* CsBrF2 (#166): r2SCAN electric field gradient V_zz at Cs 12.2 ×10²¹ V/m², asymmetry parameter of the electric field gradient at Cs 0.00, Cs NQCC (absolute value) 1.01 MHz, Cs NQR frequency ν_NQR (highest line) 0.217 MHz, electric field gradient V_zz at Br 145 ×10²¹ V/m², asymmetry parameter of the electric field gradient at Br 0.00
* BaAuIn6 intermetallic (#123): r2SCAN electric field gradient V_zz at Ba 3.06 ×10²¹ V/m², asymmetry parameter of the electric field gradient at Ba 0.00, Ba NQCC (absolute value) 17.4 MHz, Ba NQR frequency ν_NQR (highest line) 8.72 MHz
* PdSnTe (Pbca): r2SCAN electric field gradient V_zz at Te 3.94 ×10²¹ V/m², asymmetry parameter of the electric field gradient at Te 0.74
* CuFr5O2Se (#123): r2SCAN+rVV10 electric field gradient V_zz at Cu -10.8 ×10²¹ V/m², asymmetry parameter of the electric field gradient at Cu 0.00, Cu NQCC (absolute value) 57.6 MHz, Cu NQR frequency ν_NQR (highest line) 28.8 MHz, electric field gradient V_zz at O 5.69 ×10²¹ V/m², asymmetry parameter of the electric field gradient at O 0.00
* EuGe2VO7 (C2): r2SCAN+U electric field gradient V_zz at Ge 7.33 ×10²¹ V/m², asymmetry parameter of the electric field gradient at Ge 0.92, Ge NQCC (absolute value) 34.7 MHz, Ge NQR frequency ν_NQR (highest line) 5.37 MHz, electric field gradient V_zz at V -4.80 ×10²¹ V/m², asymmetry parameter of the electric field gradient at V 0.68
* CrTiNbO6 (chromium titanium niobium oxide) (#102): r2SCAN+U electric field gradient V_zz at Cr 0.79 ×10²¹ V/m², asymmetry parameter of the electric field gradient at Cr 0.20, Cr NQCC (absolute value) 2.87 MHz, Cr NQR frequency ν_NQR (highest line) 1.45 MHz, electric field gradient V_zz at Ti -1.75 ×10²¹ V/m², asymmetry parameter of the electric field gradient at Ti 0.48
* YScGa4 (F-43m): r2SCAN electric field gradient V_zz at Y 0.00 ×10²¹ V/m², electric field gradient V_zz at Sc 0.00 ×10²¹ V/m², electric field gradient V_zz at Ga 4.73 ×10²¹ V/m², asymmetry parameter of the electric field gradient at Ga 0.00, Ga NQCC (absolute value) 19.6 MHz, Ga NQR frequency ν_NQR (highest line) 9.79 MHz
* LaNbO4 (lanthanum niobium oxide) (#141): r2SCAN electric field gradient V_zz at La 8.74 ×10²¹ V/m², asymmetry parameter of the electric field gradient at La 0.00, La NQCC (absolute value) 43.5 MHz, La NQR frequency ν_NQR (highest line) 9.33 MHz, electric field gradient V_zz at Nb -12.1 ×10²¹ V/m², asymmetry parameter of the electric field gradient at Nb 0.00 [experiment: LaNbO4 (C2/c): field gradient asymmetry 0.44 (for La, by nuclear magnetic resonance, on a powder), quadrupole coupling 36 MHz (for La, for ¹³⁹La, by nuclear magnetic resonance, on a powder)]
* Rb3TaCl7 (rubidium tantalum chloride) (#127): r2SCAN+rVV10 electric field gradient V_zz at Ta 29.8 ×10²¹ V/m², asymmetry parameter of the electric field gradient at Ta 0.08, Ta NQCC (absolute value) 2286 MHz, Ta NQR frequency ν_NQR (highest line) 490 MHz
* ErCuGe (erbium copper germanide) (#186): r2SCAN electric field gradient V_zz at Cu 3.54 ×10²¹ V/m², asymmetry parameter of the electric field gradient at Cu 0.00, Cu NQCC (absolute value) 18.9 MHz, Cu NQR frequency ν_NQR (highest line) 9.43 MHz, electric field gradient V_zz at Ge 4.08 ×10²¹ V/m², asymmetry parameter of the electric field gradient at Ge 0.00
* ZrCu2Ge2 (I4/mmm): r2SCAN electric field gradient V_zz at Zr 2.53 ×10²¹ V/m², asymmetry parameter of the electric field gradient at Zr 0.00, Zr NQCC (absolute value) 10.8 MHz, Zr NQR frequency ν_NQR (highest line) 3.23 MHz, electric field gradient V_zz at Cu 0.40 ×10²¹ V/m², asymmetry parameter of the electric field gradient at Cu 0.00
* Sr2RuAuN (strontium ruthenium gold nitride) (#123): r2SCAN electric field gradient V_zz at Sr -9.60 ×10²¹ V/m², asymmetry parameter of the electric field gradient at Sr 0.32, Sr NQCC (absolute value) 70.8 MHz, Sr NQR frequency ν_NQR (highest line) 11.7 MHz, electric field gradient V_zz at Ru -25.2 ×10²¹ V/m², asymmetry parameter of the electric field gradient at Ru 0.00
* MnIn2Cl4 (Pbam): r2SCAN+U+rVV10 electric field gradient V_zz at Mn 1.58 ×10²¹ V/m², asymmetry parameter of the electric field gradient at Mn 0.97, Mn NQCC (absolute value) 12.6 MHz, Mn NQR frequency ν_NQR (highest line) 3.35 MHz, electric field gradient V_zz at In -2.84 ×10²¹ V/m², asymmetry parameter of the electric field gradient at In 0.89
* VS2F5 (#1): r2SCAN+U+rVV10 electric field gradient V_zz at V 1.69 ×10²¹ V/m², asymmetry parameter of the electric field gradient at V 0.14, V NQCC (absolute value) 2.12 MHz, V NQR frequency ν_NQR (highest line) 0.454 MHz
* YHfCu2 (P4/mmm): r2SCAN electric field gradient V_zz at Cu -1.83 ×10²¹ V/m², asymmetry parameter of the electric field gradient at Cu 0.00, Cu NQCC (absolute value) 9.72 MHz, Cu NQR frequency ν_NQR (highest line) 4.86 MHz
* Sr4Ag2O (strontium silver oxide) (#139): r2SCAN electric field gradient V_zz at Ag 4.33 ×10²¹ V/m², asymmetry parameter of the electric field gradient at Ag 0.00, electric field gradient V_zz at O 3.87 ×10²¹ V/m², asymmetry parameter of the electric field gradient at O 0.00, O NQCC (absolute value) 2.40 MHz, O NQR frequency ν_NQR (highest line) 0.719 MHz